Computed values

Compound  Space group  Functional  Result  measured
Ce2O2(CN2)  P6_3/mmc  r2SCAN meta-GGA  net magnetic moment 0.00 μB per atom  -
CoB (cobalt monoboride)  Pnma  optB86b-vdW  lattice constant a 5.141 Å; lattice constant b 3.060 Å; lattice constant c 3.901 Å  a = 5.247, b = 3.045, c = 3.954 Å (Guinier powder XRD, on the paper's own axes)